DFT results

[GW (G₀W₀@r²SCAN)] LiCaAlN2 (P21/c, No. 14): computed band gap E_g = 4.76 eV
[r2SCAN] Cs2AuAs (Cmcm, No. 63): mean atomic volume = 37.0 Å3/atom
[HSE06@PBE] zincblende carborundum, at 8 gigapascals: computed E_g (direct) = 5.812 eV; vs measured: SiC (3C, F-43m) at ambient pressure: smallest direct gap 6.0 eV (298 K)
[LDA] L12 HfIr3: mean atomic volume = 14.9 Å3/atom; vs measured: volume 15.13 Å³/atom (diffraction)
[PBEsol] MgZn2S2Te (P3m1, No. 156): Debye temperature (elastic) = 281.9 K
[r2SCAN] ordered Ta0.5Nb0.5B (P-6m2, No. 187): mean atomic volume = 14.6 Å3/atom
[PBE] TaNiP (P-62m, No. 189): calculated density = 11.42 g/cm³, cohesion energy = 6.17 eV atom⁻¹, electronic density of states at the Fermi level N(E_F) = 0.48 per eV per atom
[r2SCAN] SrMnSbAs (I4/mmm): largest atomic magnetic moment = 4.01 μB, magnetisation μ_0M = 0.00 T, magnitude of the spin polarisation of the Fermi-level density of states = 0.0 %, energy of the lowest non-ferromagnetic order relative to the ferromagnetic state = -395.2 meV per magnetic atom
[PBE] La3V2N7 (I4/mmm, No. 139): largest atomic magnetic moment = 0.40 μB, magnetisation μ_0M = 0.00 T, magnitude of the spin polarisation of the Fermi-level density of states = 0.0 %, energy of the lowest non-ferromagnetic order relative to the ferromagnetic state = -4 meV per magnetic atom
[PBE] CsRu2P2 (I4/mmm, No. 139): calculated density = 5.65 g/cm³, cohesion energy = 4.88 eV atom⁻¹, electronic density of states at the Fermi level N(E_F) = 0.50 per eV per atom
[r2SCAN] Th5ScSi4 (P4/m): magnetic moment per atom = 0.00 μB/atom
[rev-vdW-DF2] Ba3HgTe2F4 (I-4m2, No. 119): calculated density = 6.11 g/cm³, energy above the convex hull of competing phases = 1 meV atom⁻¹
[PBEsol] NbWSi4 (Cmmm, No. 65): calculated density = 7.761 g/cm³, nearest-neighbor distance averaged over all atoms = 2.642 Å, a = 4.566 Å, unit cell dimension b = 7.987 Å, c = 4.566 Å, avg. NN distance at the Nb site (10 neighbors) = 2.646 Å
[WC] ordered ZnTe0.75S0.25 (P-43m, No. 215): ΔH_mix relative to ZnTe (F-43m) and ZnS (F-43m) = 42.04 meV atom⁻¹
[r²SCAN+rVV10] CsSnSe3 (P-1, No. 2): calculated density = 4.80 g/cm³, energy above the convex hull of competing phases = -15 meV atom⁻¹, cohesion energy = 3.29 eV atom⁻¹; vs measured: density 4.762 g/cm³ (triclinic, single crystal, X-ray density)
[r2SCAN] Sn3Ge2SiN8 (Pm): a = 8.366 Å, unit cell dimension b = 3.216 Å, c = 8.435 Å, β (conventional cell) = 119.6 °
[mBJ] GeSb3AsTe4 (P3m1, No. 156): computed Tran–Blaha modified Becke–Johnson (TB-mBJ) electronic band gap = 0.00 eV
[r2SCAN] LaMgAgZn (F-43m, No. 216): mean atomic volume = 22.8 Å3/atom
[r2SCAN] TlPtF3 (Pm-3m): calculated density = 9.11 g/cm³, energy above the convex hull of competing phases = 316 meV atom⁻¹, cohesion energy = 3.44 eV atom⁻¹
[r2SCAN] CsNbMoN4 (P63, No. 173): calculated density = 4.21 g/cm³, energy above the convex hull of competing phases = 35 meV atom⁻¹, cohesion energy = 5.29 eV atom⁻¹
[PBE] MgZr (P-6m2): calculated density = 4.29 g/cm³, cohesion energy = 3.78 eV atom⁻¹, electronic density of states at the Fermi level N(E_F) = 0.61 per eV per atom
[r2SCAN] SrZrN2 (R-3m): calculated density = 5.89 g/cm³, energy above the convex hull of competing phases = -85 meV atom⁻¹
[CHGNet 0.3.0 (machine-learned potential)] Ru2Rh (P-3m1): mean atomic volume = 14.1 Å3/atom
[r2SCAN] CdSbAsO6 (P312, No. 149): maximum eigenvalue of the hole effective-mass tensor = 7.74 mₑ, energy separation between the highest and second-highest valence bands at the VBM k-point = 0.20 eV, minimum direct CB1–CB2 splitting near the CBM = 3.55 eV, minimum VB1–VB2 splitting over states near the VBM = 0.01 eV
[PBEsol] ordered Ga0.5In0.5N (P3m1, No. 156): bulk modulus K = 156 GPa
[r²SCAN+U] Fe4V3O13 (R3m, No. 160): magnetic moment per atom = 0.05 μB/atom
[anisotropic Eliashberg theory in r²SCAN] ordered Hf0.5Zr0.5Tc (Fm-3m, No. 225): anisotropic Migdal–Eliashberg critical temperature T_c calculated with r²SCAN = 0.3 K
[r²SCANh] nickelous oxide (Fm-3m, No. 225): computed minimum direct band gap = 4.38 eV, calculated density = 6.88 g/cm³; vs measured: density 6.898 g/cm³ (bunsenite, 298 K); NiO (R-3m): band gap 4.0 eV (powder, O K-edge x-ray emission and absorption)
[HSE06 defect energies with PBEsol corrections] Cu2O grown at 600 °C (anion share 1) with N at a doping level of 10^15 cm⁻³ (remark: an upper limit): decimal logarithm of the compensation charge density in cm⁻³ = 12
[DD-r²SCANH with spin-orbit coupling] CsCuTe (P63/mmc, No. 194): computed band gap E_g = 1.59 eV
[r2SCAN] KNaCaSiO4 (I-4): computed minimum direct band gap = 4.74 eV
[AM05] gallium monoselenide, free-standing 2D crystal, biaxial in-plane strain ε = -1.2%: frequency of the lowest Γ-point optical mode (negative values denote imaginary frequencies) = 52.02 cm⁻¹